We ran DFT-r2SCAN on Hf₃Ru₅B₂ (space group P4/mbm, #127) (no spin) and found that its formation energy from the elements is -0.73 eV/atom.
When NiPtCl₆ (space group R-3, #148) is calculated with r2SCAN+rVV10, the site magnetic moment (max.) is 1.54 Bohr magnetons, the J_s is 0.00 T and the energy of the lowest non-ferromagnetic order relative to the ferromagnetic state is -1 meV per magnetic atom.
When K₂Bi₂Ta₂WO₁₂ (space group R-3, #148) is calculated with DFT-r2SCAN, the formation energy from the elements is -2.31 eV/atom.
We ran DFT (LDA) on rock-salt PbTe (space group Fm-3m) and found that its G_H is 31.29 GPa, its modulus of elasticity (Hill average) is 77.33 GPa, its elastic stiffness c11 is 138.5 GPa, its elastic stiffness c12 is 3.92 GPa and its elastic stiffness c44 is 17.67 GPa. In the lab, it shows a shear modulus of 23.1 GPa, a Young's modulus of 58 GPa, a C11 of 107.95 GPa (single crystal, 303.2 K), a C12 of 7.64 GPa (single crystal, 303.2 K) and a C44 of 13.43 GPa (altaite, 298 K).
When Cs2HfF6 (space group P-3m1) is calculated with r2SCAN+rVV10, the formation energy from the elements is -3.76 eV/atom.
We ran r2SCAN with spin-orbit coupling on AgNO₃·H₂O (space group C2, #5) and found that its r2SCAN Rashba coefficient α_R at the CBM is 0.00 eV Å and its ΔE_valley (VBM, r2SCAN) is 0.000 meV.
We ran DFT-PBEsol on LaCu₂ (space group P6/mmm, #191) (at 2.5 GPa) and found that its softest optical mode frequency at q = 0 (negative if unstable) is 124.5 cm⁻¹.
We ran DFT-r2SCAN on Y₃BCF (space group P-3m1, #164) and found that its volumetric mass density is 4.78 g/cm³, its E_coh is 5.83 eV/atom and its N(E_F) is 0.36 per eV per atom.
When Sr5Fe2O9 (space group I4/mmm) is calculated with DFT-r2SCAN, the volumetric mass density is 5.29 g/cm³, the decomposition energy ΔE_d (compound minus competing phases) is 28 meV per atom, the E_coh is 5.30 eV/atom and the N(E_F) is 0.07 per eV per atom.
When Rb2KLuF6 (space group P21/c) is calculated with DFT-r2SCAN, the optical dielectric constant is 2.03.
We ran DFT-r2SCAN on BaAl₂Si₂ (space group I4/mmm, #139) and found that its volumetric mass density is 3.57 g/cm³, its decomposition energy ΔE_d (compound minus competing phases) is 12 meV per atom, its E_coh is 4.07 eV/atom and its N(E_F) is 0.19 per eV per atom.
We ran DFT-r2SCAN on SrOs2O6 (space group R32) and found that its decomposition energy ΔE_d (compound minus competing phases) is 88 meV per atom.
We ran DFT (LDA) on TiNb₂N₃ (space group P-6m2, #187) and found that its calculated band-gap energy is 0.00 eV.
When CuGaO₂:Mg (N_Mg = 10^20.1 cm⁻³, T_growth = 1100 °C, anion share = 0.8, Cu share = 1) is calculated with r2SCAN (remark: a lower limit), the common logarithm of the solubility per cubic centimeter is 21.50.
When a V(Mo)⁰ center (site 2 of 3) in WMo₃Te₈ (space group Pmm2, #25) (24-atom cell, from the pure elements) is calculated with rev-vdW-DF2, the formation enthalpy is 3.03 eV.
When cadmoselite (CdSe) is calculated with DFT-PBEsol, the incompressibility is 52 GPa. As measured, it has a bulk modulus of 53 GPa.